| compound | space group | theory | volume [Å³ per atom] | experiment |
|---|---|---|---|---|
| F5 Tl2 Tm1 | Immm | r2SCAN | 19.8 | - |
| C2 Ge2 La5 | Pbam | r2SCAN+rVV10 | 25.3 | volume = 27.27 Å³/atom (diffraction) |
| Mg1 Sr3 | P4/mmm | r2SCAN | 46.9 | - |
| F1 Na3 O4 Se1 | I4/mcm | r2SCAN | 12.7 | - |
| Fe1 Mn3 Te4 | P-3m1 | r2SCAN | 23.8 | - |
| Cu(H₂PO₂)₂ (copper(II) hypophosphite) | Pbca | r2SCAN+rVV10 | 10.3 | volume = 10.83 Å³/atom (270 K, diffraction) |
| Ag3 In3 Se1 Te5 | Cm | HSE06 | 26.6 | - |
| Cd1 Cl6 Cs1 Mn1 | C2 | r2SCAN+U+rVV10 | 31.4 | - |